crystal  space group  system  experiment  theory  remark  result
intermetallic CrCo5  C2/m, no. 12  -  -  r2SCAN meta-GGA  -  site moments (Cr) -2.76 μB
BaLi2HfSe3S  Cm, no. 8  -  -  r2SCAN meta-GGA  -  formation energy -1.73 eV per atom
europium platinum aluminum silicide (Eu2Pt4AlSi3)  P-4m2, no. 115  -  -  r2SCAN meta-GGA  -  field gradient Vzz (Eu) 6.63 ×10²¹ V/m²; field gradient's asymmetry (Eu) 0.23; quadrupole coupling size (Eu) 145 MHz; highest NQR line (Eu) 42.9 MHz; field gradient Vzz (Al) -1.14 ×10²¹ V/m²; field gradient's asymmetry (Al) 0.04
MgCd3STe3  P3m1  -  -  GGA-PBEsol  -  lowest optical phonon at the zone centre (negative if imaginary) 23.19 cm⁻¹
K2LiRhCl6  P-3m1  -  -  r²SCAN+rVV10  has imaginary modes; without LO-TO splitting  highest zone-center phonon frequency 369 cm⁻¹
ordered Sn0.5Si0.5N  Ima2, no. 46  under an applied pressure of 20 GPa  -  TASK  -  calculated smallest direct gap 1.402 eV
rhombohedral lanthanum aluminate  R-3c, no. 167  at 600 kelvin  -  r2SCAN meta-GGA  -  lattice thermal conductivity (a) 5.1 W/(m K); lattice thermal conductivity (b) 5.1 W/(m K); lattice thermal conductivity (c) 6.0 W/(m K)
intermetallic Ba2PtGa7  P-4m2, no. 115  -  -  r2SCAN meta-GGA  -  plasma frequency 3.99 eV; rms Fermi velocity 5.35 ×10⁵ m/s; resistivity times mean free path 19.5 ×10⁻¹⁶ Ω m²; lowest plasma frequency 2.87 eV; highest plasma frequency 4.44 eV; resistivity times mean free path along best axis 15.8 ×10⁻¹⁶ Ω m²
yttrium scandium oxide (Y3ScO6)  Ia-3, no. 206  -  -  HSE06 hybrid DFT  -  volume 14.1 Å³ per atom
C16H4Cl4N4  P-1, no. 2  under an applied pressure of 1.5 GPa  -  DFT-LDA  -  calculated smallest direct gap 1.506 eV
A15 V3Au  Pm-3n  +1.6% biaxial strain in the (110) plane  unstrained V3Au (Pm-3m): volume 15.57 Å³/atom (diffraction)  r2SCAN meta-GGA  -  volume 14.4 Å³ per atom
praseodymium bromide  P63/m, no. 176  mobile electrons  -  HSE06 hybrid DFT  -  highest power factor over relaxation time (300 K) 6.0 ×10¹⁰ W/(m K² s); highest power factor over relaxation time (600 K) 20 ×10¹⁰ W/(m K² s); highest power factor over relaxation time (900 K) 33 ×10¹⁰ W/(m K² s)